Compound & Symmetry & Functional & Formation energy [eV/atom] & experiment \\
\hline
hexagonal titanium disulfide & P6$_{3}$/mmc & vdW-DF2 & -1.32 & TiS2 (P-3m1): formation enthalpy -407 kJ/mol (powder, thermochemical tables of Kubaschewski et al.) \\
monoclinic In$_{3}$PAsSb & Cm & PET-OMAD-S (machine-learned potential) & -0.14 & - \\
monoclinic K$_{2}$AgPuCl$_{8}$ & P2/m & r²SCAN+rVV10 & -1.76 & - \\
cubic Ni$_{4}$PtIn & F$\bar{4}$3m & r²SCAN & -0.07 & - \\
cubic Ho$_{4}$PdGa$_{12}$ & Im$\bar{3}$m & r²SCAN & -0.64 & - \\
hexagonal Zr$_{2}$NiAs$_{2}$ & P6$_{3}$/mmc & r²SCAN & -1.15 & - \\
hexagonal HfPdAs & P$\bar{6}$2m & TM & -0.88 & - \\
C13H10Br2FNO & P-1 & r²SCAN+rVV10 & -0.17 & - \\